DFT results

According to DFT-LDA, a Bi substitutional on S (site 2 of 2) in TaW<sub>3</sub>S<sub>2</sub>Se<sub>6</sub> [#156] (1 in 6) (remark: doubtful: it includes the strain energy of another functional's geometry) has a substitution energy E<sub>sub</sub> of 3.13 eV.

At the r2SCAN meta-GGA level, MgTiO3 [I4/m] shows a reciprocal of the direction-averaged inverse hole effective mass of 3.486 m₀.

At the r2SCAN meta-GGA level, KAgZrSeS2 [P21/m] (at 300 K) shows a median speed of heat-carrying phonons along the lowest-κ direction of 1.3 km s⁻¹ and a median relaxation time of heat-carrying phonons along the lowest-κ direction of 18 ps.

At the r2SCAN meta-GGA level, BaCuN [C2/c] (no spin) shows a density ρ of 5.76 g/cm^3, a cohesive energy per atom of 4.06 eV per atom and a density of states at the Fermi level of 0.024 per eV per atom.

According to r2SCAN meta-GGA, BaSrZnGe [#216] has a bulk elastic modulus of 32 GPa.

At the r2SCAN meta-GGA level, BaGaON [Pca21] shows a main Raman peak position of 122 1/cm, a percentage of the total Raman spectral area in the strongest line of 16, a Raman efficiency dS/dΩ of the most intense line of 89 ×10⁻⁹ per cm per sr, a summed Raman efficiency ΣS_i (all peaks) of 560 ×10⁻⁹ per cm per sr and an orientationally averaged clamped-ion permittivity of 4.68.

According to r²SCAN+rVV10 shifted to the HSE06 gap, C<sub>9</sub>H<sub>6</sub>N<sub>2</sub>S [#2] has a theoretical blueshift of the absorption onset from the bandgap of 0.02 eV, a lowest photon energy with direct absorption coefficient α<sub>dir</sub> ≥ 10 μm⁻¹ of 2.63 eV, a coefficient of direct absorption for 589 nm light of 0.00 per μm and a limiting efficiency of a 0.5-micrometre-thick solar cell based on the direct absorption spectrum of 10.2 %.

At the BLYP+U level, NiWO4 [P2/c] (+3% biaxial strain in the (100) plane, other dimensions held) (remark: not the ground state) shows a theoretical energy gap of 2.40 eV. Experimentally, unstrained NiWO4 (monoclinic wolframite, P2/c) has a band gap of 3.0 eV (powder, 300 K, optical absorption).